First-principles data

Compound & Symmetry & Theory & Bulk modulus B$_{0}$ [GPa] & experimental value \\
\hline
HfZr2Pt4Bi4 & Aem2 & MACE-MPA-0+D3(BJ) (machine-learned potential) & 110 & - \\
monoclinic Ti$_{6}$N$_{5}$ & C2/m & DFT (r2SCAN) & 247 & - \\
hexagonal Sr$_{2}$CuAuAs$_{2}$ & P-6m2 & DFT (r2SCAN) & 63 & - \\
tetragonal BaMgZnGe$_{2}$ & I-4m2 & DFT (r2SCAN) & 53 & - \\
monoclinic Ba$_{3}$FeSb$_{2}$O$_{6}$ & C2/m & r2SCAN+U & 77 & - \\
orthorhombic WBeC & Pnma & DFT (r2SCAN) & 291 & - \\
InGa2NAs2 & Imm2 & PET-OMAD-S (machine-learned potential) & 81 & - \\
cubic La$_{2}$H$_{3}$O & Pn-3m & r2SCAN+rVV10 & 87 & - \\
Ca2LaCu2Al7 & R-3m & DFT (r2SCAN) & 76 & - \\
orthorhombic MgCoP & Pnma & DFT (r2SCAN) & 132 & - \\
rhombohedral Rb$_{2}$LiGaF$_{6}$ & R-3m & DFT (r2SCAN) & 47 & - \\
orthorhombic Zr$_{2}$CuSi$_{4}$ & Cmcm & DFT (r2SCAN) & 135 & - \\
ZrNBr & R-3m & r2SCAN+rVV10 & 54 & - \\
tetragonal Ta$_{3}$NbRu$_{4}$ & I4/mmm & PET-MAD-S 1.6 (machine-learned potential) & 200 & - \\
hexagonal PtPd & P-6m2 & DFT (PBEsol) & 246 & - \\
WRuIr2 & Ama2 & DFT (PBEsol) & 376 & - \\
Sn6SSeTe4 & P-3m1 & MACE-MPA-0 (machine-learned potential) & 41 & - \\
trigonal Ta$_{3}$MoSi$_{2}$C$_{2}$ & P3m1 & MACE-MPA-0 (machine-learned potential) & 224 & - \\
tetragonal SrAu$_{2}$GaAl & I-4m2 & DFT (PBEsol) & 80 & - \\
monoclinic magnesium sesquicarbide & C2/m & DFT (r2SCAN) & 117 & bulk modulus 103 GPa (powder, X-ray diffraction in a diamond anvil cell) \\
trigonal Pt$_{2}$InSe$_{3}$ & P-3m1 & r2SCAN+rVV10 & 64 & - \\
hexagonal CuTaSe$_{2}$ & P6$_{3}$mc & DFT (r2SCAN) & 112 & - \\
Pr2Pt3Ga5 & Ibam & DFT (r2SCAN) & 122 & - \\
monoclinic InGaAs$_{2}$O$_{8}$ & C2 & MACE-MPA-0 (machine-learned potential) & 16 & - \\
cubic SrMoS$_{3}$ & Pm-3m & DFT (r2SCAN) & 95 & - \\
tetragonal MoNi$_{2}$Ga & P4/mmm & hybrid DFT (HSE06) & 217 & - \\
orthorhombic ZrRhCu & Cmcm & DFT (r2SCAN) & 168 & - \\
orthorhombic Ca$_{2}$NiAlO$_{5}$ & Ima2 & DFT (r2SCAN) & 147 & - \\
BiS & P-3m1 & r2SCAN+rVV10 & 36 & - \\
orthorhombic MoRu$_{2}$ & Cmcm & DFT (r2SCAN) & 310 & - \\
tetragonal TiIn$_{3}$ & I4/mmm & DFT (PBEsol) & 84 & - \\
cubic LiNbRhIn & F-43m & DFT (r2SCAN) & 149 & - \\